First-principles data

Measurements on InGa2N3 (alloy, P63mc) find an electronic permittivity of 5.48 (film, NIR-UV spectroscopic ellipsometry). Calculations on monoclinic InGa2N3 (Cc, #9) with DFT (r2SCAN) yield a most intense Raman peak of 593 cm⁻¹, a strongest Raman peak area as % of total spectral area of 21, a Raman scattering efficiency of the most intense mode of 150 ×10⁻⁹ per cm per sr, a sum of the scattering efficiencies of all Raman lines of 750 ×10⁻⁹ per cm per sr and a Tr(ε∞)/3 of 6.37.